Crystal  Symmetry  System  Theory  min. optical phonon freq. at Γ (imag. as negative) [cm⁻¹]  α_V/3 (300 K) [10⁻⁶/K]  Gruneisen gamma at room temperature  Heat capacity at room temperature under constant pressure [J/(mol K)]  Entropy at 298.15 K [J/(mol K)]  measured
MgCdTe2  R3m  -  PBEsol  33.68  4.768  0.472  95.88  171.52  -
OsO2  P42/mnm  at 2.5 GPa  PBEsol  153.4  1.978  0.661  54.21  51.84  OsO2 (P42/mnm) at ambient pressure: heat capacity = 13.646 cal/(mol K) (298 K), standard entropy = 49.8 J/(mol K) (298.15 K); OsO2 (rutile, P42/mnm) at ambient pressure: linear thermal expansion coefficient = 0 10⁻⁶/K (along c, 298 K)